DFT results

## Sc4RuCu (space group P4/mmm)
r²SCAN results
convex hull distance ΔE_hull: 46 meV atom⁻¹
atomisation energy per atom: 4.69 eV/atom
density of states at the Fermi level: 0.58 per eV per atom
γ_band: 8.16 mJ/(mol K²)
theoretical density: 4.77 g/cc

## Sc4Pd2CuAg (space group R-3m)
r²SCAN results
convex hull distance ΔE_hull: 9 meV atom⁻¹
atomisation energy per atom: 4.46 eV/atom
density of states at the Fermi level: 0.70 per eV per atom
γ_band: 13.20 mJ/(mol K²)
theoretical density: 6.46 g/cc

## NiCu3 (space group Cmmm)
r²SCAN results
convex hull distance ΔE_hull: 61 meV atom⁻¹
atomisation energy per atom: 4.02 eV/atom
density of states at the Fermi level: 0.45 per eV per atom
γ_band: 4.24 mJ/(mol K²)
theoretical density: 9.24 g/cc

## FeNi3B2 (space group Fmm2)
r2SCAN, harmonic results
r2SCAN ratio of the top to the bottom of the first phonon gap (1 if gapless): 1.08
vibrational zero-point energy at the r²SCAN level: 54.4 meV atom⁻¹
r²SCAN-calculated S_vib at 298 K: 128.4 J/(mol K)
volumetric heat capacity at 298 K in the harmonic approximation (r2SCAN): 3.96 MJ/(m³·K)

## Zr2TiN (space group P63/mmc)
PBEsol+DMFT results
electronic specific heat coefficient: 9.348 mJ/(mol K²)

## LaCoZn (space group C2/m)
r²SCAN results
convex hull distance ΔE_hull: 61 meV atom⁻¹
atomisation energy per atom: 3.54 eV/atom
density of states at the Fermi level: 0.69 per eV per atom
γ_band: 4.86 mJ/(mol K²)
theoretical density: 7.03 g/cc

## TiTaMn2 (space group Fm-3m)
r²SCAN results
convex hull distance ΔE_hull: 4 meV atom⁻¹
atomisation energy per atom: 4.90 eV/atom
density of states at the Fermi level: 0.51 per eV per atom
γ_band: 4.76 mJ/(mol K²)
theoretical density: 10.32 g/cc
energy of formation including the spin-orbit interaction: -0.133 eV/atom

## Mg14TiCu (space group P-6m2)
r²SCAN results
convex hull distance ΔE_hull: 78 meV atom⁻¹
atomisation energy per atom: 1.98 eV/atom
density of states at the Fermi level: 0.40 per eV per atom
γ_band: 15.2 mJ/(mol K²)
theoretical density: 2.22 g/cc

## Ta2FeZn3 (space group R-3m), same cell size and shape as Zr2FeZn3
PBEsol+DMFT results
electronic specific heat coefficient: 44.406 mJ/(mol K²)

## RhPb (space group P6/mmm)
r²SCAN results
convex hull distance ΔE_hull: 9 meV atom⁻¹
atomisation energy per atom: 4.28 eV/atom
density of states at the Fermi level: 0.32 per eV per atom
γ_band: 1.52 mJ/(mol K²)
theoretical density: 12.29 g/cc
energy of formation including the spin-orbit interaction: -0.116 eV/atom
experiment: formation enthalpy -33 kJ/mol, or -0.171 eV/atom (high-temperature direct synthesis calorimetry)

## Ho4NiGa12 (space group Im-3m)
r²SCAN results
convex hull distance ΔE_hull: 4 meV atom⁻¹
density of states at the Fermi level: 0.17 per eV per atom
γ_band: 6.8 mJ/(mol K²)
theoretical density: 8.48 g/cc

## RuGa2 (space group Fddd)
GGA-PBEsol results
lowest optical phonon frequency at Γ (imaginary shown as negative): 79.17 1/cm
mean coefficient of linear thermal expansion at T = 300 K: 9.986 ×10⁻⁶ K⁻¹
Grüneisen coefficient at a temperature of 300 K: 1.929
isobaric heat capacity C_p at T = 300 K: 71.10 J/(mol K)
standard entropy at 298.15 K: 90.99 J/(mol K)
experiment: heat capacity 72.15 J/(mol K) (polycrystal, 300 K, laser flash)